Computed values

compound; symmetry; case; theory; result; experimental value
γ-titanium monoaluminide; -; -; the RPA on formation and cohesion (on r²SCAN's orbitals); cohesive energy by the RPA 4.32 eV per atom; TiAl (L1_0, P4/mmm): cohesive energy = 4.51 eV per atom
hafnium(IV) silicate; I41/amd, No. 141; -; DFT (r2SCAN); volume 10.7 Å³/atom; volume = 10.73 Å³/atom (diffraction)
InMg2SiSr; I4mm, No. 107; -; DFT (r2SCAN); "absorption of a small sphere in water (400 to 700 nm) 15 μm²/μm³; absorption of a small sphere in water (700 to 1350 nm) 7.4 μm²/μm³"; -
CsNbS4Sc2; P2/c, No. 13; (100) surface plane; r²SCAN+rVV10; work function 2.29 eV; -